Calculated properties

The (100) surface of HCl in Cmc21 was studied in r²SCAN+rVV10, where its VBM depth below vacuum equals 8.32 eV. tetragonal PtCoNi2Si2 in P4mm, tetragonal was studied in PET-OMat-S (machine-learned potential), where its bulk modulus B0 equals 201 GPa. Within BEEF-vdW, a neutral Ge interstitial in SrAg2GaGe in I4mm (25-atom cell, from the pure elements) (remark: doubtful: it includes the strain energy of another functional's geometry) is found to have a defect formation energy of 2.07 eV. rhombohedral KBe2BO3F2 in R32, rhombohedral was studied in r2SCAN meta-GGA, where its unit cell dimension a equals 4.430 angstrom, its lattice parameter c equals 18.43 angstrom, its mass density equals 2.447 g/cm^3 and its ⟨dNN⟩ equals 1.591 angstrom. Measurements on it find a = 4.429 Å (R32 layered structure, 300 K, synchrotron powder XRD) and a density of 2.4 g/cm³ (single crystal). Y6AsP2S3 in C2/m was studied in r2SCAN meta-GGA, where its plasma energy ħω_p equals 4.55 eV, its Fermi-surface rms average of vF equals 7.56 ×10⁵ m/s, its bulk resistivity × electron mean free path equals 18.8 ×10⁻¹⁶ Ω m², its lowest Drude plasma frequency equals 4.22 eV, its maximum plasma frequency equals 4.89 eV and its resistivity × MFP along the best axis equals 16.7 ×10⁻¹⁶ Ω m². orthorhombic CsMnScS3 in Cmcm, orthorhombic was studied in r²SCAN+rVV10, where its hull distance equals 15 meV atom⁻¹, its cohesion energy equals 4.69 eV/atom and its mass density equals 3.64 g/cm^3. cubic Al(100)/monoclinic Nb2Se(001), fit 2 was studied in r²SCAN+rVV10, where its ideal work of separation equals 1.40 J m⁻², its minimum interfacial distance equals 2.75 angstrom and its contact potential difference Φ(Al) − Φ(Nb2Se) equals 0.736 eV. tetragonal MoSi2(001)/cubic AlSb(110) was studied in r²SCAN+rVV10 (remark: this method failed a lab check: work of separation), where its ideal work of separation equals 1.37 J m⁻². Within r2SCAN meta-GGA, HoPdBi in F-43m (at 600 K) is found to have a lattice contribution to the thermal conductivity of 3.4 W m-1 K-1, a lattice thermal conductivity without isotope scattering of 3.4 W m-1 K-1, a lattice thermal conductivity at a crystallite size of 100 nm of 2.4 W m-1 K-1, a lattice thermal diffusivity of 2.0 mm²/s, a CV/V of 1.68 MJ/(m³ K) and a heat-capacity-weighted anharmonic phonon linewidth as a percentage of frequency of 1.9. rhombohedral S in R-3, rhombohedral (at 1 GPa) was studied in r²SCAN+D3(BJ), where its volume per atom equals 21.7 Å³/atom. When S (R-3) at ambient pressure is measured, the volume is 23.56 Å³/atom (183 K, diffraction). MnNi7 in Fm-3m (-2.25% biaxial strain in the (001) plane) was studied in DFT (PBEsol), where its lowest Γ-point phonon frequency excluding acoustic modes (imaginary reported as negative) equals 135.3 cm^-1. Within r2SCAN meta-GGA, MnPt2Au in P4/mmm is found to have a d ln M/d ln V of 0.14 and a K of 196 GPa. tetragonal ordered MgHf0.5Zr0.5 in P4mm, tetragonal was studied in r2SCAN meta-GGA, where its shear modulus equals 33.0 GPa, its Young's modulus equals 83.7 GPa, its Poisson ratio (ν) equals 0.27, its mass density equals 5.80 g/cm^3, its K equals 60.1 GPa and its universal anisotropy equals 5.4. Within rVV10, CdI2-type VI2 in P-3m1 (-3% uniaxial strain along [1-100]) is found to have a calculated band-gap energy of 1.03 eV. Within r2SCAN meta-GGA, triclinic Li2PaWO6 in P-1, triclinic is found to have a square root of the a-axis mean-square displacement of Li at 298 K of 0.107 angstrom, a r.m.s. amplitude of vibration of lithium parallel to the b axis at 298 K of 0.110 angstrom, a 298 K rms displacement ⟨u_c²⟩^(1/2) of lithium atoms of 0.134 angstrom, a square root of the a-axis mean-square displacement of Pa at 298 K of 0.067 angstrom, a r.m.s. amplitude of vibration of protactinium parallel to the b axis at 298 K of 0.066 angstrom and a 298 K rms displacement ⟨u_c²⟩^(1/2) of protactinium atoms of 0.060 angstrom. V2MoSe6 in P1 (Cm order) was studied in PBEsol+DMFT, where its highest long-lived on-site d-electron moment in the paramagnetic (PM) phase equals 0.331 μ_B, its instantaneous d-shell moment (maximum over sites) equals 1.857 μ_B and its mass enhancement m*/m equals 1.267. Ba on K's site in K4ZnAs2 in R-3m (site 6c at 0 0 0.21, in the growth that favours it most) was studied in r²SCAN+rVV10 with HSE06 band edges, where its E_form at the VBM (q = +1) equals -0.73 eV and its E_form at the VBM (q = 0) equals 0.64 eV. Within r2SCAN meta-GGA, tetragonal LaCo2B2 in I4/mmm, tetragonal is found to have an EFG Vzz (La) of -24.3 ×10²¹ V/m², an EFG asymmetry parameter η at the La site of 0.00, a La quadrupolar coupling constant CQ (absolute value) of 121 MHz, a frequency of the uppermost La NQR line of 25.9 MHz, an EFG Vzz (Co) of 1.78 ×10²¹ V/m² and an EFG asymmetry parameter η at the Co site of 0.00. The (001) surface of Ca2Mn(PO4)2·2H2O in P-1 was studied in r²SCAN+U+rVV10, where its surface energy σ equals 0.54 J m⁻². glassy In2O3-ZnO-HfO2 (molar ratio 47.1:41.2:11.8) was studied in r²SCAN+rVV10 (remark: a learned potential made the glass), where its ρ equals 6.863 g/cm^3, its Young's modulus equals 110 GPa, its ⟨CN_cation⟩ equals 5.33, its mean bond distance equals 2.118 angstrom and its energy of formation from the elements equals -1.91 eV/atom. Within HSE06 hybrid DFT, rhombohedral RbYS2 in R3m, rhombohedral is found to have a mass density of 3.607 g/cm^3, a ⟨dNN⟩ of 2.899 angstrom, a unit cell dimension a of 4.043 angstrom, a lattice parameter c of 23.26 angstrom and an average of the 6 shortest interatomic distances from the Rb site of 3.346 angstrom. Within WC, SrRu2GeP in I4mm is found to have a calculated band-gap energy of 0.00 eV. tetragonal Ru2CuNiAl4 in P4mm, tetragonal was studied in DFT-LDA, where its ΔEf equals -0.59 eV/atom. Within HSE06 hybrid DFT, orthorhombic Pb2ReTcO6 in Imma, orthorhombic is found to have a calculated band-gap energy of 0.00 eV.